Q: What does r2SCAN+U give for CsVF5 in C2/c, monoclinic?
A: The volume is 18.8 Å³/atom.

Q: What does PET-OMAD-S (machine-learned potential) give for CdTiBr6 in R-3, rhombohedral?
A: The volume is 27.2 Å³/atom.

Task: estimate the r²SCAN result for ThB4 in P4/mbm, tetragonal.
Answer: volume 10.9 Å³/atom
Experiment gives it a volume of 10.83 Å³/atom (diffraction).

Task: estimate the PBEsol result for Ag4TeS7 in P1 (+3.6% biaxial strain in the (001) plane).
Answer: volume 22.2 Å³/atom

Task: estimate the r2SCAN+rVV10 result for Rh5In4Al in Cmmm, orthorhombic.
Answer: volume 15.7 Å³/atom

Q: What does r²SCAN give for CaBiO3 in C2/c?
A: The volume is 14.6 Å³/atom.

Q: What does r²SCAN give for hcp Mg in P6_3/mmc, hexagonal ([11-20] axis strained uniaxially by -2.4%)?
A: The volume is 22.3 Å³/atom.
As measured, unstrained Mg (P63/mmc) has a volume of 23.24 Å³/atom (diffraction).

Task: estimate the rVV10 result for C2H10N2Se5 in P2_12_12, orthorhombic.
Answer: volume 15.0 Å³/atom

Task: estimate the LDA result for Ti2ZrS4Se2 in P3m1, trigonal.
Answer: volume 19.3 Å³/atom

Q: What does r²SCAN give for Cu3Ti in Fm-3m, cubic?
A: The volume is 12.6 Å³/atom.

Task: estimate the r²SCAN result for LiBaB8 in P4/nmm.
Answer: volume 10.3 Å³/atom

Q: What does r²SCAN give for a substitutionally disordered alloy of Sr0.75Ca0.25WO4 in I4_1/a, tetragonal?
A: The volume is 14.2 Å³/atom.

Q: What does MACE-MPA-0 (machine-learned potential) give for ZrTiIr4Cu2 in P4/mmm, tetragonal (-1% biaxial strain parallel to (100))?
A: The volume is 14.5 Å³/atom.

Q: What does r2SCAN+rVV10 give for Ag2Sn3I8 in C2/m, monoclinic?
A: The volume is 38.6 Å³/atom.

Task: estimate the r²SCAN result for In2PuO6 in P42/mnm.
Answer: volume 13.4 Å³/atom

Q: What does HSEsol give for Cu2Zn3O5 in R3m, rhombohedral?
A: The volume is 11.3 Å³/atom.